The electron affinity of Hg is not positive, as its atom forms no stable anion.

Rn has no positive electron affinity: its atomic anion is unbound.

The electron affinity of Ir is 1.56 eV.

Ni's electron affinity is 1.16 eV.

What is the electron affinity of Mo? It is 0.75 eV.

The electron affinity of Au is 2.31 eV.

What is the electron affinity of Pb? It is 0.36 eV.

Tables give the electron affinity of Si as 1.39 eV.

Re has an electron affinity of 0.060 eV.

The electron affinity of the Co atom is 0.66 eV.